According to r2SCAN, FeNi6Pt5 in Immm has an energy of formation of -0.15 eV per atom.
According to HSE06, triclinic C<sub>20</sub>H<sub>17</sub>N<sub>3</sub>O<sub>3</sub> in P1, no. 1 has a calculated band gap of 4.16 eV.
At the r2SCAN+rVV10 level, tetragonal BaRuAs in P4/nmm, no. 129 shows an interband ε2 (3 eV) of 11 and an interband ε2 (5 eV) of 6.4.
At the r2SCAN+rVV10 level, monoclinic Ru<sub>2</sub>Br<sub>3</sub>Cl<sub>3</sub> in Pm, no. 6 shows an energy of formation of -0.61 eV per atom.
According to PBEsol, La2Ga2In2O in I4/mmm (remark: doubtful: the average over energy may be far from the value at the Fermi level itself, and can even change the other way) has a density of states within about 0.2 eV of the Fermi level of 0.639 states/eV per atom.
At the HSE06 level, the (101) tetragonal MoIr<sub>5</sub>Al<sub>4</sub> surface in P4/mmm, no. 123 (11.4 Å film) shows a work function of 3.77 eV.
At the r2SCAN+rVV10 level, hexagonal Zr(0001)/defect chalcopyrite ZnAl<sub>2</sub>Te<sub>4</sub>(100) shows a shortest distance across of 2.80 Å and an interface dipole of -1.03 eV.
At the r2SCAN+rVV10 level, AlB2N3 in Cm (-3% uniaxial strain along [100]) shows a lowest optical phonon at the zone centre (negative if imaginary) of 152.1 cm⁻¹, a mean lattice thermal conductivity at 300 K of 216.5 W/(m K) and a mean lattice thermal conductivity at 300 K with a single isotope of each element of 227.8 W/(m K).
At the r2SCAN level, YUB8 in Cmmm shows a ratio of the second-greatest to the greatest of the three principal plasma energies of 0.74, a share of sunlight that a flat surface absorbs of 49 %, a transmittance of daylight through a film 200 nm thick of 0.00 %, a plasmonic quality −ε1/ε2 at 555 nm of 0.00, a reflectance at 555 nm of 45 % and a contrast of the reflectance between polarisations at 555 nm of 6 points.
According to r2SCAN, monoclinic CoAg<sub>3</sub>Au<sub>2</sub>Sn<sub>8</sub> in Pm, no. 6 has a mean distance from the Ag site to its 8 nearest neighbours of 2.883 Å.
At the r2SCAN+U level, monoclinic CaMgMnO<sub>4</sub>F in C2/c, no. 15 shows a volume of 12.1 Å³ per atom.
At the AM05 level, A15 Nb<sub>3</sub>Te shows an energy of formation of -0.25 eV per atom.
At the r2SCAN+rVV10 level, the (100) tetragonal CuN<sub>3</sub> surface in I4<sub>1</sub>/amd, no. 141 (top layer CuN<sub>3</sub>, then N, from the bulk band edges) shows a surface electron affinity of 3.44 eV.
At the r2SCAN level, monoclinic Hf<sub>4</sub>Co<sub>2</sub>In<sub>3</sub>Ga<sub>2</sub> in P2/m, no. 10 shows a mean Bader charge (Hf) of 1.35 e, a mean Bader charge (Co) of -1.31 e, a mean Bader charge (In) of -0.45 e and a mean Bader charge (Ga) of -0.72 e.
According to evGW@r2SCAN, α-BaCu<sub>2</sub>Se<sub>2</sub> has an onset of strong absorption (10 per μm) of 2.299 eV, a reflectance at 589 nm of 29.30 %, a refractive index at 589 nm of 3.314, an extinction coefficient at 589 nm of 0.373, a refractive index at 193 nm of 2.380 and an extinction coefficient at 193 nm of 1.590.
At the HSEsol level, monoclinic LiCrS<sub>2</sub> in C2/m, no. 12 (at 3 GPa) shows a net moment of 0.00 μB per atom.
At the r2SCAN level, Chevrel-phase YMo6S8 in R-3 (remark: metallic, and in good metals electrons carry most of the heat) shows a bulk over shear modulus of 2.05, a longitudinal sound speed of 5.30 km/s, a transverse sound speed of 2.88 km/s, a mean sound speed of 3.21 km/s, a Debye temperature of 364 K and a minimum lattice thermal conductivity of 0.89 W/(m K).
According to MACE-MPA-0 (machine-learned potential), D022 MoNi<sub>3</sub> has an elastic constant C44 of 136.7 GPa, a Poisson's ratio (Hill average) of 0.319, a longitudinal speed of sound in a polycrystal of 6.470 km/s, a transverse speed of sound in a polycrystal of 3.335 km/s and an elastic Debye temperature of 485.4 K.
According to r2SCAN+U, NiTi(PO4)2 in P21/m has a mean Bader charge (Ni) of 1.45 e, a mean Bader charge (Ti) of 2.45 e, a mean Bader charge (P) of 3.88 e and a mean Bader charge (O) of -1.46 e.
At the SevenNet-0 (machine-learned potential) level, rhombohedral KHF<sub>2</sub> in R-3m, no. 166 (remark: without LO-TO splitting) shows a top optical phonon of 1538 cm⁻¹. In experiments on KHF2 (I4/mcm), the highest zone-centre phonon is 1450 cm⁻¹ (infrared absorption between 90 and 293 K).
According to WC, the (101) tetragonal WMo<sub>9</sub> surface in P4/mmm, no. 123 (9.2 Å film) has a work function of 3.47 eV.
According to r2SCAN, Zn in place of Al or In at the interface of In0.5Al0.5As on InP(001) (1.43×10¹⁴ per cm²) has an energy relative to the main interface site (in place of In, in the interior of InP) of 0.08 eV, an energy relative to the main interface site (in place of In, in the seventh atomic layer of InP) of 0.08 eV, an energy relative to the main interface site (in place of In, in the third atomic layer of InP) of 0.03 eV, an energy relative to the main interface site (in place of In, in the first atomic layer of InP) of 0.00 eV, an energy relative to the main interface site (in place of Al, in the second atomic layer of In0.5Al0.5As) of 0.00 eV and an energy relative to the main interface site (in place of In, in the interior of In0.5Al0.5As) of 0.06 eV.
According to r2SCAN+rVV10, NiH3IO6·6H2O in Pc has a net moment of 0.07 μB per atom.
According to r2SCAN, orthorhombic CoRhGe<sub>2</sub> in Pmc2<sub>1</sub>, no. 26 has a mean Bader charge (Co) of -0.03 e, a mean Bader charge (Rh) of -0.42 e and a mean Bader charge (Ge) of 0.22 e.
At the r2SCAN level, tetragonal Co<sub>2</sub>HfGa in P4/mmm, no. 123 shows an energy of formation of -0.31 eV per atom.
According to EAM (force field), tetragonal Ni<sub>3</sub>Au<sub>4</sub> in I4/mmm, no. 139 (-2.4% uniaxial strain along [100]) has an energy relative to the unstrained cell of 1.717 meV/atom and a uniaxial stress, positive in tension of -1.723 GPa.
At the r2SCAN level, LaRuB4 in Pbam shows a states at the Fermi level per eV per atom of its element (La 5d) of 0.084, a states at the Fermi level per eV per atom of its element (La 4f) of 0.028, a states at the Fermi level per eV per atom of its element (Ru 4d) of 0.35 and a states at the Fermi level per eV per atom of its element (B 2p) of 0.058.
At the HSE06 with spin–orbit coupling level, n-type carriers in rhombohedral GaAlAsP in R3m, no. 160 shows a highest power factor over relaxation time (300 K) of 14 ×10¹⁰ W/(m K² s), a highest power factor over relaxation time (600 K) of 50 ×10¹⁰ W/(m K² s) and a highest power factor over relaxation time (900 K) of 100 ×10¹⁰ W/(m K² s).
At the r2SCAN+U level, β-Sr<sub>2</sub>CrO<sub>4</sub> in Pna2<sub>1</sub>, no. 33 shows a distance to the next valence band of its spin of 0.00 eV.
At the r2SCAN level, a configurationally random alloy of Ti<sub>0.75</sub>Mn<sub>0.25</sub>B<sub>2</sub> in P6/mmm, no. 191 shows an energy of formation of -0.88 eV per atom.
According to r2SCAN, monoclinic Ce<sub>2</sub>TiReN<sub>6</sub> in P2<sub>1</sub>/c, no. 14 has an electrons per atom (filled shells, Ce 5d) of 1.5, a band centre from the Fermi level (filled shells, Ce 5d) of -4.06 eV, an electrons per atom (filled shells, Ce 4f) of 1.0, a band centre from the Fermi level (filled shells, Ce 4f) of -1.96 eV, an electrons per atom (filled shells, Ti 3d) of 2.2 and a band centre from the Fermi level (filled shells, Ti 3d) of -3.77 eV.
According to r2SCAN, Ti2GaGe in P21/m has a mean Bader basin volume (Ti) of 11.4 Å³, a mean Bader basin volume (Ga) of 19.8 Å³ and a mean Bader basin volume (Ge) of 21.8 Å³.